Simulation summary

B2AsBi [P-4m2] by PBEsol -> lowest optical phonon at the zone centre (negative if imaginary) 125.7 cm⁻¹, mean linear thermal expansion coefficient at 300 K 5.154 10⁻⁶/K, thermal expansion coefficient across the c axis at 300 K 5.243 10⁻⁶/K, thermal expansion coefficient along the c axis at 300 K 4.974 10⁻⁶/K, mean Grüneisen parameter at 300 K 0.882, heat capacity at constant pressure at 300 K 75.28 J/(mol K)
ZrAu6In [C2/m] by r²SCAN -> energy above hull 31 meV/atom, cohesive energy 3.91 eV/atom, states at Fermi level 0.23 per eV per atom, unenhanced Sommerfeld coefficient 4.32 mJ/(mol K²), density 15.72 g/cm³, formation energy with spin-orbit coupling -0.342 eV/atom
Mo2SnB [R3m] by PBEsol+DMFT -> electronic heat capacity coefficient γ 6.456 mJ/(mol K²)
TiVAl2 [I4/mmm] by r²SCAN -> energy above hull 23 meV/atom, cohesive energy 4.51 eV/atom, states at Fermi level 0.45 per eV per atom, unenhanced Sommerfeld coefficient 4.28 mJ/(mol K²), density 4.15 g/cm³
MgCuSi [P4/nmm] by PET-OMAD-S (machine-learned potential) -> lowest optical phonon at the zone centre (negative if imaginary) 131.5 cm⁻¹, mean linear thermal expansion coefficient at 300 K 15.85 10⁻⁶/K, mean Grüneisen parameter at 300 K 1.558, heat capacity at constant pressure at 300 K 70.08 J/(mol K), entropy at 298.15 K 86.43 J/(mol K)
Sr2Cu2CmRuO9 [P3m1] by r²SCAN -> energy above hull 73 meV/atom, cohesive energy 5.07 eV/atom, states at Fermi level 0.08 per eV per atom, unenhanced Sommerfeld coefficient 0.23 ×10⁻⁴ k_B/K per atom, density 7.59 g/cm³, net moment 4.03 μB per formula unit
Rh2NbIn [Fm-3m] by r²SCAN -> energy above hull 80 meV/atom, cohesive energy 5.37 eV/atom, states at Fermi level 0.92 per eV per atom, unenhanced Sommerfeld coefficient 8.64 mJ/(mol K²), density 10.56 g/cm³
MnPt2 [I41/amd] by r²SCAN -> vibrational entropy (50 K) 11.7 J/(mol K), vibrational entropy (100 K) 39.0 J/(mol K), vibrational entropy (200 K) 81.6 J/(mol K), vibrational entropy (298 K) 109.5 J/(mol K), vibrational entropy (600 K) 160.5 J/(mol K), vibrational entropy (1000 K) 198.6 J/(mol K)
BaSiS3 [C2/m] by PBEsol -> lowest optical phonon at the zone centre (negative if imaginary) 56.41 cm⁻¹, mean electronic relative permittivity 5.315, mean linear thermal expansion coefficient at 300 K 20.74 10⁻⁶/K, mean Grüneisen parameter at 300 K 1.342, heat capacity at constant pressure at 300 K 111.75 J/(mol K), entropy at 298.15 K 162.35 J/(mol K)
CeCmO4 [P4/mmm] by r2SCAN, harmonic, at constant volume -> harmonic heat capacity at 298 K by r2SCAN 2.49 k_B per atom
kagome metal CsTi3Bi5 by r2SCAN+rVV10 -> energy above hull 0.0 meV/atom, cohesive energy 3.53 eV/atom, states at Fermi level 0.51 per eV per atom, unenhanced Sommerfeld coefficient 10.89 mJ/(mol K²), density 8.07 g/cm³, formation energy with spin-orbit coupling -0.376 eV/atom
PtPd3Ni4 [I4/mmm], -1.5% biaxial strain in the (001) plane by PBEsol+DMFT -> electronic heat capacity coefficient γ 84.00 mJ/(mol K²)
Rh5AuGa4 [P4/mmm] by r²SCAN -> energy above hull 0.0 meV/atom, cohesive energy 4.79 eV/atom, states at Fermi level 0.29 per eV per atom, unenhanced Sommerfeld coefficient 6.9 mJ/(mol K²), density 11.76 g/cm³, formation energy with spin-orbit coupling -0.590 eV/atom
Ti4Mo2Al3 [C2/m] by r²SCAN -> energy above hull 117 meV/atom, cohesive energy 4.82 eV/atom, states at Fermi level 0.82 per eV per atom, unenhanced Sommerfeld coefficient 17.46 mJ/(mol K²), density 5.36 g/cm³
HfRh2P2 [P-3m1] by PBEsol+DMFT -> electronic heat capacity coefficient γ 5.475 mJ/(mol K²)
BaFe4B4 [P42/n] by r²SCAN -> energy above hull 259 meV/atom, cohesive energy 5.08 eV/atom, states at Fermi level 0.24 per eV per atom, unenhanced Sommerfeld coefficient 5.13 mJ/(mol K²), density 6.37 g/cm³
Pt2Co4Pd [R3m] by PBEsol+DMFT -> electronic heat capacity coefficient γ 137.06 mJ/(mol K²)
Ti5Tc4Cu [P4/mmm] by PBEsol+DMFT at 600 K with a fixed double counting -> magnetic ions' share of the states at the poorer edge of the gap by DMFT, taken as 0 if there is no gap or a wide band sets it 0.00 %, electronic heat capacity coefficient by DMFT 21.4 mJ/(mol K²)
ScRhPt6 [P4/mmm] by r²SCAN -> energy above hull 47 meV/atom, cohesive energy 5.97 eV/atom, states at Fermi level 0.97 per eV per atom, unenhanced Sommerfeld coefficient 18.32 mJ/(mol K²), density 17.73 g/cm³, formation energy with spin-orbit coupling -0.511 eV/atom
Nb4GaB [P4/mcc] by r²SCAN -> energy above hull 22 meV/atom, cohesive energy 6.26 eV/atom, states at Fermi level 0.63 per eV per atom, unenhanced Sommerfeld coefficient 8.94 mJ/(mol K²), density 8.13 g/cm³
Y3Fe2Zn [P4/mmm] by PBEsol+DMFT -> electronic heat capacity coefficient γ 133.62 mJ/(mol K²)
Sr3Pd4Bi2Sb2 [P-3m1] by r2SCAN+rVV10 -> energy above hull 73 meV/atom, cohesive energy 3.88 eV/atom, states at Fermi level 0.29 per eV per atom, unenhanced Sommerfeld coefficient 7.5 mJ/(mol K²), density 8.07 g/cm³, formation energy with spin-orbit coupling -0.752 eV/atom
AgInSe2 [R-3m] by r²SCAN -> specific heat at 300 K 0.271 J/(g K), electrons part of heat capacity 0.4 J/(mol K)
cubic SrF2, started as Pnma by PET-OMAD-S (machine-learned potential) -> mean linear thermal expansion coefficient at 300 K 18.89 10⁻⁶/K, mean Grüneisen parameter at 300 K 1.761, heat capacity at constant pressure at 300 K 70.20 J/(mol K) [measured: linear thermal expansion coefficient = 19 10⁻⁶/K (295 K), Grüneisen parameter = 1.62 (CaF2 structure, thermodynamic), heat capacity = 69.9 J/(mol K) (polycrystal, cast)]
η2-CuAl [C2/m] by r²SCAN -> specific heat at 300 K 0.515 J/(g K), electrons part of heat capacity 0.2 J/(mol K)
δ-Al3Ni2 by PBEsol+DMFT -> electronic heat capacity coefficient γ 3.355 mJ/(mol K²)
PuGe2 [I41/amd] by r²SCAN -> energy above hull 60 meV/atom, cohesive energy 4.14 eV/atom, states at Fermi level 0.62 per eV per atom, unenhanced Sommerfeld coefficient 4.35 mJ/(mol K²), density 9.86 g/cm³, formation energy with spin-orbit coupling -0.442 eV/atom [measured: density = 10.98 g/cm³ (ThSi2 type, X-ray)]
a-Al-La-O (cation ratio Al:La = 78:22) by r2SCAN+rVV10 (remark: a learned potential made the glass) -> vibrational entropy at 300 K 1.96 k_B per atom, zero-point energy 82.2 meV/atom
wurtzite LiI by r2SCAN+rVV10 -> isochoric heat capacity (50 K) 21.2 J/(mol K), isochoric heat capacity (100 K) 31.0 J/(mol K), isochoric heat capacity (200 K) 42.4 J/(mol K), isochoric heat capacity (298 K) 46.2 J/(mol K), isochoric heat capacity (600 K) 48.8 J/(mol K), isochoric heat capacity (1000 K) 49.6 J/(mol K) [measured: LiI (Fm-3m): heat capacity = 51 J/(mol K) (298.15 K, evaluated compilation)]
AlAs [Pbam] by r2SCAN+rVV10, harmonic -> ratio of the lowest phonon gap's upper edge to its lower (1 if there is no gap) by r2SCAN 1.28, zero-point energy by r2SCAN 44.3 meV per atom, vibrational entropy at 298 K by r2SCAN 54.4 J/(mol K) [measured: AlAs (cubic, F-43m): standard entropy = 60.2 J/(mol K) (298 K)]
AuF [Pnma] by r2SCAN+rVV10 -> energy above hull 36 meV/atom, cohesive energy 3.10 eV/atom, states at Fermi level 0.05 per eV per atom, unenhanced Sommerfeld coefficient 0.26 mJ/(mol K²), density 12.26 g/cm³, formation energy with spin-orbit coupling -0.748 eV/atom
Sr2ScGaSe5 [Cmc21] by r2SCAN+rVV10 -> vibrational entropy (50 K) 42.3 J/(mol K), vibrational entropy (100 K) 127.8 J/(mol K), vibrational entropy (200 K) 255.6 J/(mol K), vibrational entropy (298 K) 339.3 J/(mol K), vibrational entropy (600 K) 492.3 J/(mol K), vibrational entropy (1000 K) 605.7 J/(mol K)